Simulation summary

Q: What does DFT (r2SCAN) give for NbYO₄ (P2/c)?
A: The constant-volume heat capacity at 50 K is 12.6 J/(mol K), the constant-volume heat capacity at 100 K is 43.8 J/(mol K), the constant-volume heat capacity at 200 K is 89.4 J/(mol K), the constant-volume heat capacity at 298 K is 112.8 J/(mol K), the constant-volume heat capacity at 600 K is 138.0 J/(mol K) and the constant-volume heat capacity at 1000 K is 145.2 J/(mol K).

Q: What does DFT (r2SCAN) give for PdLi₂H₂ (I4/mmm)?
A: The constant-volume heat capacity at 50 K is 14.0 J/(mol K), the constant-volume heat capacity at 100 K is 33.0 J/(mol K), the constant-volume heat capacity at 200 K is 65.0 J/(mol K), the constant-volume heat capacity at 298 K is 83.0 J/(mol K), the constant-volume heat capacity at 600 K is 105.0 J/(mol K) and the constant-volume heat capacity at 1000 K is 115.5 J/(mol K).

Task: estimate the r2SCAN+U result for MnBaO₂Br (Cmcm).
Answer: constant-volume heat capacity at 50 K 38.0 J/(mol K), constant-volume heat capacity at 100 K 65.5 J/(mol K), constant-volume heat capacity at 200 K 91.5 J/(mol K), constant-volume heat capacity at 298 K 105.0 J/(mol K), constant-volume heat capacity at 600 K 118.5 J/(mol K) and constant-volume heat capacity at 1000 K 122.5 J/(mol K)

Task: estimate the r2SCAN+rVV10 result for AuAlSe2 (Ibam).
Answer: constant-volume heat capacity at 50 K 38.4 J/(mol K), constant-volume heat capacity at 100 K 62.4 J/(mol K), constant-volume heat capacity at 200 K 84.8 J/(mol K), constant-volume heat capacity at 298 K 92.0 J/(mol K), constant-volume heat capacity at 600 K 97.6 J/(mol K) and constant-volume heat capacity at 1000 K 99.2 J/(mol K)

Q: What does DFT (r2SCAN) give for BiSrBa₂O₆ (P2₁/c)?
A: The constant-volume heat capacity at 50 K is 69 J/(mol K), the constant-volume heat capacity at 100 K is 134 J/(mol K), the constant-volume heat capacity at 200 K is 194 J/(mol K), the constant-volume heat capacity at 298 K is 219 J/(mol K), the constant-volume heat capacity at 600 K is 241 J/(mol K) and the constant-volume heat capacity at 1000 K is 246 J/(mol K).

Q: What does r2SCAN+U give for WFe₂Ba₃O₉ (P6₃mc)?
A: The constant-volume heat capacity at 50 K is 68 J/(mol K), the constant-volume heat capacity at 100 K is 153 J/(mol K), the constant-volume heat capacity at 200 K is 255 J/(mol K), the constant-volume heat capacity at 298 K is 304 J/(mol K), the constant-volume heat capacity at 600 K is 352 J/(mol K) and the constant-volume heat capacity at 1000 K is 366 J/(mol K).

Task: estimate the r2SCAN+rVV10 result for Pt₃MnSe₈ (R3̄m).
Answer: constant-volume heat capacity at 50 K 84 J/(mol K), constant-volume heat capacity at 100 K 190 J/(mol K), constant-volume heat capacity at 200 K 263 J/(mol K), constant-volume heat capacity at 298 K 282 J/(mol K), constant-volume heat capacity at 600 K 295 J/(mol K) and constant-volume heat capacity at 1000 K 298 J/(mol K)

Task: estimate the r2SCAN+rVV10 result for GaSr₃P₃ (Cmce).
Answer: constant-volume heat capacity at 50 K 52.5 J/(mol K), constant-volume heat capacity at 100 K 110.6 J/(mol K), constant-volume heat capacity at 200 K 151.9 J/(mol K), constant-volume heat capacity at 298 K 163.8 J/(mol K), constant-volume heat capacity at 600 K 171.5 J/(mol K) and constant-volume heat capacity at 1000 K 173.6 J/(mol K)

Q: What does DFT (r2SCAN) give for orthorhombic SnLi₄S₄?
A: The constant-volume heat capacity at 50 K is 42.3 J/(mol K), the constant-volume heat capacity at 100 K is 101.7 J/(mol K), the constant-volume heat capacity at 200 K is 171.9 J/(mol K), the constant-volume heat capacity at 298 K is 197.1 J/(mol K), the constant-volume heat capacity at 600 K is 216.9 J/(mol K) and the constant-volume heat capacity at 1000 K is 221.4 J/(mol K).

Task: estimate the r2SCAN+U result for Zn2CoWO6 (R3).
Answer: constant-volume heat capacity at 50 K 36 J/(mol K), constant-volume heat capacity at 100 K 88 J/(mol K), constant-volume heat capacity at 200 K 158 J/(mol K), constant-volume heat capacity at 298 K 194 J/(mol K), constant-volume heat capacity at 600 K 232 J/(mol K) and constant-volume heat capacity at 1000 K 243 J/(mol K)

Task: estimate the DFT (r2SCAN) result for PdY₃ (Pnma).
Answer: constant-volume heat capacity at 50 K 48.8 J/(mol K), constant-volume heat capacity at 100 K 80.8 J/(mol K), constant-volume heat capacity at 200 K 94.4 J/(mol K), constant-volume heat capacity at 298 K 97.2 J/(mol K), constant-volume heat capacity at 600 K 99.2 J/(mol K) and constant-volume heat capacity at 1000 K 99.6 J/(mol K)

Task: estimate the DFT (r2SCAN) result for ErPtSb (F-43m).
Answer: constant-volume heat capacity at 50 K 32.7 J/(mol K), constant-volume heat capacity at 100 K 58.5 J/(mol K), constant-volume heat capacity at 200 K 70.2 J/(mol K), constant-volume heat capacity at 298 K 72.6 J/(mol K), constant-volume heat capacity at 600 K 74.4 J/(mol K) and constant-volume heat capacity at 1000 K 74.7 J/(mol K)

Task: estimate the r2SCAN+U result for TaZrCrO₆ (P4₂nm).
Answer: constant-volume heat capacity at 50 K 19.8 J/(mol K), constant-volume heat capacity at 100 K 60.3 J/(mol K), constant-volume heat capacity at 200 K 129.6 J/(mol K), constant-volume heat capacity at 298 K 167.4 J/(mol K), constant-volume heat capacity at 600 K 207.0 J/(mol K) and constant-volume heat capacity at 1000 K 217.8 J/(mol K)

Q: What does r2SCAN+U give for NiAu2F8 (P21/c)?
A: The constant-volume heat capacity at 50 K is 59 J/(mol K), the constant-volume heat capacity at 100 K is 121 J/(mol K), the constant-volume heat capacity at 200 K is 192 J/(mol K), the constant-volume heat capacity at 298 K is 228 J/(mol K), the constant-volume heat capacity at 600 K is 261 J/(mol K) and the constant-volume heat capacity at 1000 K is 270 J/(mol K).

Q: What does r2SCAN+U give for V₂CrGaO₆ (R3)?
A: The constant-volume heat capacity at 50 K is 13 J/(mol K), the constant-volume heat capacity at 100 K is 56 J/(mol K), the constant-volume heat capacity at 200 K is 140 J/(mol K), the constant-volume heat capacity at 298 K is 185 J/(mol K), the constant-volume heat capacity at 600 K is 230 J/(mol K) and the constant-volume heat capacity at 1000 K is 242 J/(mol K).

Q: What does r2SCAN+U give for MnZnMg₆O₈ (P4/mmm)?
A: The constant-volume heat capacity at 50 K is 14 J/(mol K), the constant-volume heat capacity at 100 K is 88 J/(mol K), the constant-volume heat capacity at 200 K is 237 J/(mol K), the constant-volume heat capacity at 298 K is 309 J/(mol K), the constant-volume heat capacity at 600 K is 373 J/(mol K) and the constant-volume heat capacity at 1000 K is 389 J/(mol K).

Task: estimate the DFT (r2SCAN) result for ordered Hg₀.₂₅Cd₀.₇₅O (Pmn2₁).
Answer: constant-volume heat capacity at 50 K 15.6 J/(mol K), constant-volume heat capacity at 100 K 24.6 J/(mol K), constant-volume heat capacity at 200 K 37.2 J/(mol K), constant-volume heat capacity at 298 K 43.0 J/(mol K), constant-volume heat capacity at 600 K 48.0 J/(mol K) and constant-volume heat capacity at 1000 K 49.2 J/(mol K)

Task: estimate the DFT (r2SCAN) result for Cu₂O₃ (Fdd2).
Answer: constant-volume heat capacity at 50 K 10.5 J/(mol K), constant-volume heat capacity at 100 K 33.0 J/(mol K), constant-volume heat capacity at 200 K 69.0 J/(mol K), constant-volume heat capacity at 298 K 91.0 J/(mol K), constant-volume heat capacity at 600 K 114.5 J/(mol K) and constant-volume heat capacity at 1000 K 121.0 J/(mol K)

Task: estimate the DFT (r2SCAN) result for pseudobrookite-type Ti₂MgO₅.
Answer: constant-volume heat capacity at 50 K 11.2 J/(mol K), constant-volume heat capacity at 100 K 46.4 J/(mol K), constant-volume heat capacity at 200 K 110.4 J/(mol K), constant-volume heat capacity at 298 K 145.6 J/(mol K), constant-volume heat capacity at 600 K 182.4 J/(mol K) and constant-volume heat capacity at 1000 K 192.8 J/(mol K)
In the lab, Ti2MgO5 (Cmcm) shows a heat capacity of 147 J/(mol K) (298.15 K).

Q: What does DFT (r2SCAN) give for SmLiO₂ (P2₁/c)?
A: The constant-volume heat capacity at 50 K is 10.8 J/(mol K), the constant-volume heat capacity at 100 K is 30.8 J/(mol K), the constant-volume heat capacity at 200 K is 62.8 J/(mol K), the constant-volume heat capacity at 298 K is 78.8 J/(mol K), the constant-volume heat capacity at 600 K is 93.6 J/(mol K) and the constant-volume heat capacity at 1000 K is 97.6 J/(mol K).

Q: What does DFT (r2SCAN) give for RuAg₂F₈ (C2/m)?
A: The constant-volume heat capacity at 50 K is 77 J/(mol K), the constant-volume heat capacity at 100 K is 141 J/(mol K), the constant-volume heat capacity at 200 K is 206 J/(mol K), the constant-volume heat capacity at 298 K is 235 J/(mol K), the constant-volume heat capacity at 600 K is 263 J/(mol K) and the constant-volume heat capacity at 1000 K is 270 J/(mol K).

Q: What does r2SCAN+rVV10 give for Bi₂Mg₂Eu (P3̄m1)?
A: The constant-volume heat capacity at 50 K is 58.0 J/(mol K), the constant-volume heat capacity at 100 K is 92.5 J/(mol K), the constant-volume heat capacity at 200 K is 114.5 J/(mol K), the constant-volume heat capacity at 298 K is 119.5 J/(mol K), the constant-volume heat capacity at 600 K is 123.5 J/(mol K) and the constant-volume heat capacity at 1000 K is 124.5 J/(mol K).
Measurements on Bi2Mg2Eu (P-3m1) find a heat capacity of 122 J/(mol K) (trigonal CaAl2Si2-type, single crystal, 300 K, PPMS heat capacity).

Task: estimate the DFT (r2SCAN) result for InGa3N4 (P3m1).
Answer: constant-volume heat capacity at 50 K 20.8 J/(mol K), constant-volume heat capacity at 100 K 58.4 J/(mol K), constant-volume heat capacity at 200 K 111.2 J/(mol K), constant-volume heat capacity at 298 K 144.8 J/(mol K), constant-volume heat capacity at 600 K 182.4 J/(mol K) and constant-volume heat capacity at 1000 K 192.8 J/(mol K)

Q: What does r2SCAN+rVV10 give for TaTl₃Se₄ (I4̄3m)?
A: The constant-volume heat capacity at 50 K is 124.8 J/(mol K), the constant-volume heat capacity at 100 K is 164.0 J/(mol K), the constant-volume heat capacity at 200 K is 187.2 J/(mol K), the constant-volume heat capacity at 298 K is 193.6 J/(mol K), the constant-volume heat capacity at 600 K is 198.4 J/(mol K) and the constant-volume heat capacity at 1000 K is 199.2 J/(mol K).